Benchmark for diamond cubic Si

### Entropy at 300 K
| source | value | notes |
|---|---|---|
| PET-OMAD-S (machine-learned potential) | 20.1 J/(K mol Si) | calculated |
| PBE | 19.51 J/(K mol Si) | calculated |
| PBEsol | 19.64 J/(K mol Si) | calculated |
| LDA | 19.36 J/(K mol Si) | calculated |
| expt. | 18.83 J/(mol K) | standard entropy, 298.15 K |
| expt. | 18.7 J/(mol K) | standard entropy, 298.2 K, heat capacity integration |
| expt. | 19 J/(mol K) | standard entropy, cubic |
| expt. | 18.8 J/(mol K) | standard entropy, 298.15 K, evaluated compilation |

### Electron mobility at 300 K
| source | value | notes |
|---|---|---|
| PBEsol on HSE06 bands+SOC | 1478 cm²/(V s) | calculated |
| expt. | 1350 cm²/(V s) | 295 K, drift mobility |
| expt. | 1450 cm²/(V s) | diamond cubic, approximate |

### Bulk modulus
| source | value | notes |
|---|---|---|
| PBE0 | 98.7 GPa | calculated |
| RPBE | 84.8 GPa | calculated |
| HSE06 | 97.8 GPa | calculated |
| MACE-MPA-0 (machine-learned potential) | 86.36 GPa | calculated |
| B3LYP | 89.3 GPa | calculated |
| AFQMC | 101 GPa | calculated |
| PBE+D3 | 91.8 GPa | calculated |
| modified Tersoff (force field) | 100.6 GPa | calculated |
| BLYP | 78.2 GPa | calculated |
| LDA | 96.5 GPa | calculated |
| PW91 | 88.95 GPa | calculated |
| Tersoff (force field) | 97.78 GPa | calculated |
| PBEsol | 93.73 GPa | calculated |
| r2SCAN | 97 GPa | calculated |
| expt. | 97.9 GPa | diamond, isothermal |
| expt. | 98 GPa | cubic diamond, 298 K |
| expt. | 99 GPa | experimental reference value |

### Electron mass
| source | value | notes |
|---|---|---|
| PBE | 0.269 m_e | calculated |
| HSE06 with spin-orbit coupling where it matters, over all directions | 0.27 m_e | calculated |
| r2SCAN | 0.28 m_e | calculated |
| expt. | 0.26 m_e | 298 K |

### Electronic dielectric constant
| source | value | notes |
|---|---|---|
| r²SCANh | 11.1 | calculated |
| r²SCAN0 | 10.6 | calculated |
| r²SCAN, on the r²SCAN+D4 structure | 11.7 | calculated |
| r²SCAN+D3 | 11.7 | calculated |
| LDA | 13.37 | calculated |
| r²SCAN, on the r²SCAN+rVV10 structure | 11.7 | calculated |
| HSEsol | 11.3 | calculated |
| B3LYP | 10.9 | calculated |
| r2SCAN | 11.7 | calculated |
| PBE0 | 10.9 | calculated |
| revPBE | 12.8 | calculated |
| PBE | 12.99 | calculated |
| PBEsol | 13.3 | calculated |
| HSE06 | 11.2 | calculated |
| expt. | 12.1 | - |
| expt. | 11.7 | diamond, 300 K |
| expt. | 12 | diamond |

### Band gap
| source | value | notes |
|---|---|---|
| mBJ | 1.26 eV | calculated |
| GW (G0W0 from r²SCAN) | 1.33 eV | calculated |
| PBE | 0.61 eV | calculated |
| GW (G0W0 from PBE) | 1.10 eV | calculated |
| LDA | 0.48 eV | calculated |
| LC-ωPBE | 5.56 eV | calculated |
| vdW-DF-cx | 0.56 eV | calculated |
| HSE06 | 1.17 eV | calculated |
| r2SCAN | 0.78 eV | calculated |
| GW (G0W0 from LDA) | 1.18 eV | calculated |
| PBE0 | 1.91 eV | calculated |
| DD-RSH-CAM | 1.08 eV | calculated |
| GLLB-SC, on the r²SCAN structure | 1.06 eV | calculated |
| PBE+D3 | 0.56 eV | calculated |
| expt. | 1.1 eV | crystalline |
| expt. | 1.12 eV | diamond cubic, 300 K, absorptance spectroscopy with Tauc analysis |

### Direct gap
| source | value | notes |
|---|---|---|
| LDA+SOC | 2.49 eV | calculated |
| PBE | 2.56 eV | calculated |
| rev-vdW-DF2 | 2.60 eV | calculated |
| mBJ, on the r²SCAN structure | 3.17 eV | calculated |
| r²SCAN+D3 | 2.74 eV | calculated |
| HSEsol | 3.31 eV | calculated |
| B3PW91 | 3.74 eV | calculated |
| HSE06 | 3.32 eV | calculated |
| revTPSS | 2.67 eV | calculated |
| GW (G0W0 from PBEsol) | 3.17 eV | calculated |
| GW (G0W0 from r²SCAN) | 3.29 eV | calculated |
| PBE0 | 3.96 eV | calculated |
| rVV10 | 2.60 eV | calculated |
| GW (G0W0 from LDA) | 3.19 eV | calculated |
| expt. | 3.4 eV | smallest direct gap, diamond, approximate |